How well do first-principles methods describe rock-salt RbCl (Fm-3m)?

Pressure slope of the gap. Calculations give 178 meV/GPa with r2SCAN+rVV10. Measurements give 160 meV/GPa (NaCl structure, from shift of lowest exciton absorption peak, up to 3 kbar, UV absorption under pressure).

Heat capacity at 300 K. Calculations give 52.16 J/(K mol RbCl) with GGA-PBE, 51.18 J/(K mol RbCl) with r²SCAN, 51.8 J/(K mol RbCl) with PBEsol, quasi-harmonic to first order, at constant pressure, 51.62 J/(K mol RbCl) with PET-OMAD-S (machine-learned potential), 51.7 J/(K mol RbCl) with GGA-PBEsol and 50.6 J/(K mol RbCl) with DFT-LDA. In the lab it is 52.4 J/(mol K) (heat capacity, 298.15 K, evaluated compilation).

Electronic dielectric constant. Calculations give 2.19 with r2SCAN0, 2.19 with r2SCAN+rVV10 with independent particles and G0W0's gap, on the r2SCAN+rVV10 structure, 2.19 with PBE0, 2.38 with r2SCAN+rVV10 with independent particles and HSE06's gap, on the r2SCAN+rVV10 structure, 2.27 with HSEsol, 2.255 with r2SCAN+D4, 2.14 with RPBE, 2.394 with GGA-PBEsol, 2.243 with r²SCAN, 2.2 with HSE, 2.28 with GGA-PBE, 2.28 with r2SCAN and r2SCAN+rVV10, 2.52 with DFT-LDA and 2.26 with revPBE+D3. Measurements give 2.19 (rock-salt, square of optical refractive index).

Bulk modulus. Calculations give 16.8 GPa with r²SCAN, 15.1 GPa with PBE0, 13.9 GPa with revTPSS, 17.4 GPa with r2SCAN+D4, 14.33 GPa with PET-OMat-S (machine-learned potential), 16.6 GPa with GGA-PBEsol, 20.8 GPa with LAK, 15.1 GPa with HSE, 21.9 GPa with DFT-LDA, 14.22 GPa with GGA-PBE, 18.6 GPa with r2SCAN+rVV10, 13.9 GPa with PBEsol, Reuss's bound at 300 K, on the crystal relaxed again in that, 11 GPa with revPBE and 19.1 GPa with rVV10. Experiment gives 15.6 GPa (rocksalt, 293 K).

C44. Calculations give 5.2 GPa with MS2, 4.8 GPa with LAK, 5.45 GPa with SevenNet-0 (machine-learned potential), 4.3 GPa with optB86b-vdW, 5.3 GPa with PBE0, 4.81 GPa with DFT-LDA, 4.9 GPa with r2SCAN0, 5.4 GPa with HSE, 5 GPa with BEEF-vdW, 5.25 GPa with GGA-PBE, 4.7 GPa with r2SCAN+D4, 4.44 GPa with r2SCAN+D3(BJ), 4.9 GPa with r2SCANh and 4.4 GPa with vdW-DF-cx. Experiment gives 4.7 GPa (295 K) and 4.65 GPa (NaCl structure, single crystal, 298 K, adiabatic, ultrasonic).

Entropy at 300 K. Calculations give 98.36 J/(K mol RbCl) with GGA-PBE, 90.26 J/(K mol RbCl) with DFT-LDA, 95.9 J/(K mol RbCl) with PET-OMAD-S (machine-learned potential), 95.28 J/(K mol RbCl) with GGA-PBEsol and 94.1 J/(K mol RbCl) with r²SCAN. In the lab it is 95.9 J/(mol K) (standard entropy, 298.15 K, evaluated compilation) and 96 J/(mol K) (standard entropy, cubic, 298 K).